DFT results

crystal & symmetry & case & functional & remark & result & experiment \\
\hline
Mg$_{2}$NbN$_{3}$ & C2/c & vanadium at the Mg position, growth conditions giving the lowest defect formation energy & r²SCAN with HSE06 band edges & further charges may be stable & formation energy with Fermi level at valence band top (charge +3) -3.01 eV; formation energy with Fermi level at valence band top (charge +2) -2.11 eV; formation energy with Fermi level at valence band top (charge +1) -0.79 eV; formation energy with Fermi level at valence band top (charge 0) 1.39 eV; formation energy with Fermi level at valence band top (charge -1) 3.54 eV & - \\
LiLa4Cd3 & I4/mmm & - & r2SCAN & - & interband ε2 (0.5 eV) 48; interband ε2 (0.75 eV) 33; interband ε2 (1 eV) 32; interband ε2 (1.25 eV) 28; interband ε2 (1.5 eV) 24; interband ε2 (2 eV) 15 & - \\
V$_{12}$CuGe$_{3}$ & Pmmm & - & r2SCAN & - & bulk modulus 158 GPa & - \\
Rb$_{2}$Li$_{3}$Cl$_{5}$ & Immm & - & r2SCAN & - & mean electron effective mass 0.63 m_e & - \\
Hf$_{3}$TiRh$_{2}$ & P4mm & - & r2SCAN & - & mean interband ε2 from 800 to 2500 nm 36 & - \\
reidite (zirconium silicate) & - & (101) facet, ZrO-terminated, with O beneath, from the bulk band edges & HSE06 & - & surface electron affinity 1.3 eV & - \\
Sc$_{2}$ZrSb$_{3}$ & I4/mmm & - & r²SCAN+rVV10 & - & shear modulus 46.1 GPa; Young's modulus 116 GPa; Poisson ratio 0.26; density 6.07 g/cm³; hydrostatic bulk modulus 81.7 GPa; universal anisotropy index 1.4 & - \\
PbZrO4 & I41/a & - & G0W0 from r²SCAN & - & calculated band gap by G0W0 3.06 eV & - \\
ScMg2Rh5P2 & P4/mbm & - & r2SCAN & - & mean Bader charge (Sc) 1.55 e; mean Bader charge (Mg) 1.65 e; mean Bader charge (Rh) -0.86 e; mean Bader charge (P) -0.26 e & - \\
ZrSn$_{2}$Te$_{6}$ & R$\bar{3}$ & - & rVV10 & doubtful: it relaxed to a cell whose proportions differ from the given one's by over 8% & density of states within about 0.2 eV of the Fermi level 0.823 states/eV per atom & - \\
chalcostibite copper antimony disulfide & - & - & mBEEF & doubtful: it includes the strain energy of another functional's geometry & formation energy -0.2 eV/atom & formation enthalpy = -126.9 kJ/mol, or -0.3288 eV/atom (powder, 298 K, EMF with a Cu+ solid electrolyte) \\
TiNbMo$_{2}$ & F$\bar{4}$3m & neutral antisite Nb on the Ti sublattice, relative to the pure elements, supercell of 32 atoms & PET-MAD-S 1.6 (machine-learned potential) & - & formation energy 0.2 eV & - \\